Computed values

According to PW91, a sheet of W2MoTe2SSe3 (+1.5% biaxial strain in its plane) has a computed bandgap of 1.23 eV.
According to BLYP, tetragonal AlRuTa$_{2}$ [I4/mmm] (in the Ta$_{2}$RuCu lattice) has a computed bandgap of 0.00 eV.
Experimentally, AgCl (Fm-3m) at ambient pressure has a band gap of 3.2 eV (indirect). According to HSE06@PBE, rock-salt silver chloride (at 6 GPa) has a computed bandgap of 2.36 eV.
According to AM05, tetragonal CuRh [P4/mmm] has a computed bandgap of 0.00 eV.
At the HSEsol level, Cs2Ag2BrCl5 [I4mm] (no spin) shows a computed bandgap of 0.00 eV.
At the r²SCAN level, La2ReOs3 [P63/mmc] shows a computed bandgap of 0.00 eV.
According to HSE06, MgHgS2 [P-4m2] (+2% biaxial strain in the (001) plane) has a computed bandgap of 2.08 eV.
According to r²SCAN, monoclinic Lu$_{4}$Nb$_{2}$O$_{11}$ [P2] has a computed bandgap of 3.10 eV.
At the r²SCAN+D4 level, Pt5Te2Cl8 [C2/m] shows a computed bandgap of 1.13 eV.
Experimentally, CaCl2 (Pnnm) has a band gap of 10.5 eV (single crystal, XPS and quantum yield). According to rSCAN, cubic CaCl$_{2}$ (calcium chloride) [Fm$\bar{3}$m] has a computed bandgap of 5.34 eV.
At the PBE level, cubic AuLi$_{3}$O [Pm$\bar{3}$m] shows a computed bandgap of 0.84 eV.
In the lab, unstrained BN (P-6m2) shows an optical gap of 6.04 eV (deep-UV cryogenic micro-photoluminescence of the exciton). At the GW (G0W0 from PBE) level, hexagonal BN (boron nitride) [P$\bar{6}$m2] (+1.5% isotropic strain within the (0001) plane) shows a computed bandgap of 5.83 eV.
At the HSE06 level, monoclinic Li$_{5}$O$_{8}$Sc$_{2}$Ta [C2] shows a computed bandgap of 5.24 eV.
When InP (sphalerite, F-43m) at ambient pressure is measured, the band gap is 1.35 eV (at Γ). According to GW (G0W0 from PBE), cubic indium phosphide [F$\bar{4}$3m] (at 6 GPa) has a computed bandgap of 1.68 eV.
At the HSE06 level, tetragonal GaAsO$_{4}$ (gallium arsenate) [I$\bar{4}$] shows a computed bandgap of 5.69 eV.
According to r²SCAN, triclinic ClI$_{3}$OSr$_{3}$ [P$\bar{1}$] has a computed bandgap of 4.07 eV.
At the HSE06 level, monoclinic Be$_{2}$F$_{5}$K [C2] shows a computed bandgap of 9.93 eV.
At the HSE06 level, tetragonal FLi$_{4}$N [P4/nbm] shows a computed bandgap of 2.81 eV.
At the HSE06 level, rhombohedral K$_{2}$O$_{3}$PbSn [R3m] shows a computed bandgap of 2.03 eV.
As measured, KCl (Fm-3m) has a band gap of 8.7 eV. At the r²SCAN level, B1 potassium chloride shows a computed bandgap of 5.89 eV.
At the PBEsol level, α-MgH2 [P42/mnm] shows a computed bandgap of 3.48 eV.
According to HSE06@PBE, tetragonal B$_{2}$NP [I$\bar{4}$2d] has a computed bandgap of 3.33 eV.
At the HSE06 level, orthorhombic AlAs$_{2}$Na$_{3}$ [Ibam] shows a computed bandgap of 1.68 eV.
At the HSE06@PBE level, cubic K3Bi [Fm-3m] shows a computed bandgap of 0.73 eV.